Calculated properties

crystal	symmetry	system	functional	result	observed
Ti3Al5Ge2	I4/mmm	-	r2SCAN	volumetric mass density 4.44 g cm⁻³; formation energy ΔEcp relative to the most competing phases 60 meV atom⁻¹; E_coh 4.39 eV per atom; density of states at the Fermi level 0.38 per eV per atom	-
L12 TaIr3	Pm-3m	-	SCAN	volume per atom 14.3 Å³/atom	volume 14.70 Å³/atom (diffraction)
potassium silver vanadium oxide KAgV2O6	C2/c	-	r2SCAN+U	formation energy -2.06 eV per atom	-
lithium thorium antimonide Li2ThSb2	P-3m1	-	r2SCAN+rVV10	volumetric mass density 6.07 g cm⁻³; formation energy ΔEcp relative to the most competing phases 10 meV atom⁻¹; E_coh 3.95 eV per atom	-
calcium iron aluminum oxide Ca2FeAlO5	Ima2	-	r2SCAN	volume per atom 12.0 Å³/atom	-
ordered Mo0.5W0.5Se2	C2/m	two-dimensional structure, 1-layer	PBE+D3(BJ)	energy of cleavage 0.57 J/m²	-
rubidium indium oxide RbInO2	R-3m	-	a calculation of effective masses (r2SCAN on HSE06's structure, without spin-orbit coupling)	m*e along the lightest axis 0.29 m0; electron effective mass in the heaviest direction 0.37 m0; m*_DOS,e 0.31 m0; energy separation to the next conduction band at the CBM 2.96 eV; minimum energy separation to the next conduction band for states near the CBM 2.83 eV; average effective mass of holes 2.46 m0	-
YScSe2	R-3m	-	PBEsol	ωln 11.6 meV; London penetration depth λL in the clean limit 46 nm; ξ_clean 84 nm; relative width of the superconducting gap distribution on the Fermi surface 69 %; twice the first moment of the Eliashberg function α²F(ω) 174 meV²	-
CsPd2Bi2	C2/m	-	a learned potential, harmonic, on a structure that the potential relaxed and DFT didn't	lowest zone-center optical phonon frequency (MLIP, imaginary shown as negative) 28 1/cm; ω_max(Γ) (MLIP, no LO-TO splitting) 181 1/cm; lowest phonon frequency at cell-doubling wavevectors from a machine-learning potential (negative if imaginary) 15 1/cm; phonon ω_max (MLIP) 181 1/cm	-
Cs2Cu2SnSe4	Cm	-	HSE06	calculated bandgap energy 0.00 eV	-
A15 Mo3Al	Pm-3n	-	PBEsol with the coupling to phonons	Sommerfeld constant γ 4.82 mJ/(mol K²)	-
BaSrTaMoO6	F-43m	-	r2SCAN+rVV10	maximum on-site magnetic moment 1.45 μB; saturation magnetization 0.00 T; energy gain of the FM state over the most stable alternative spin configuration -151.8 meV per magnetic atom	-